[r2SCAN+U] MnSrO₂Cl [Cmcm, no. 63]: mean Bader basin volume (Sr) = 18.1 Å³, mean Bader basin volume (Mn) = 11.0 Å³, mean Bader basin volume (O) = 14.8 Å³, mean Bader basin volume (Cl) = 33.3 Å³
[vdW-DF-C09] Ga₄N₂PSb [R3m, no. 160]: density of states within about 0.2 eV of the Fermi level = 0.181 states/eV per atom
[DFT-r2SCAN] LaAlH6 [R-3m]: distance to the next valence band = 0.30 eV
[DFT-HSE06] beta-Ga₂O₃, F–vacancy complex (FO–VO): transition level above valence band (+3/+1) = 2.24 eV, transition level below conduction band (+3/+1) = 1.94 eV
[r2SCAN+rVV10] RaLi₃Sb₂ [C2/m, no. 12]: electrons per atom (filled shells, Sb 5s) = 1.7, band centre from the valence band top (filled shells, Sb 5s) = -8.58 eV, electrons per atom (filled shells, Sb 5p) = 4.6, band centre from the valence band top (filled shells, Sb 5p) = -1.76 eV
[r2SCAN+U] TiBO₃ [C2/c, no. 15], (111) face, O termination above TiBO: tensile surface stress averaged over directions = 0.8 N/m
[DFT-r2SCAN] GaIn₂Pt₂PdZr₃ [Amm2, no. 38]: formation energy = -0.91 eV per atom
[r2SCAN+D3(BJ)] AuOCl [P1̄, no. 2]: volume = 18.3 Å³ per atom; vs lab value: AuOCl (R-3): volume = 18.98 Å³/atom (diffraction)
[PET-OMat-S (machine-learned potential)] In₄Ag₁₅Sb [P4/mmm, no. 123], neutral Ag vacancy defect (VAg) (site 4 of 6), 40-atom simulation cell, with respect to the elemental phases: formation energy = 0.47 eV
[DFT-r2SCAN] MnMg₂CaH₈ [P3̄m1, no. 164]: hole mass (in the ab plane) = 2.7 m_e
[r2SCAN+rVV10] H₁₀B₂N₂ [Pc, no. 7]: bulk over shear modulus = 2.37, longitudinal sound speed = 5.33 km/s, transverse sound speed = 2.77 km/s, mean sound speed = 3.10 km/s, Debye temperature = 478 K, minimum lattice thermal conductivity = 1.6 W/(m K)
[DFT-HSE06] Li₇N₂Br [Cmmm, no. 65]: theoretical band gap = 2.66 eV
[DFT-HSE06] InY₂CaS [P4/mmm, no. 123]: bulk modulus = 58 GPa
[DFT-HSE06] MnCs₂F₅ [P4/mmm, no. 123] (remark: not the ground state): largest spin moment on one atom = 3.769 μB
[DFT-r2SCAN] ZnCu₂NiLa [Imm2, no. 44]: absorption of a small sphere in water (400 to 700 nm) = 18 μm²/μm³, absorption of a small sphere in water (700 to 1350 nm) = 4.7 μm²/μm³
[DFT-HSE06] Ag₃P₂O₈ [P2₁/c, no. 14]: electronic permittivity = 5.53, refractive index = 2.35, birefringence = 0.556, reflectance below the gap = 0.163, electronic polarisability = 24.5 Å³ per formula unit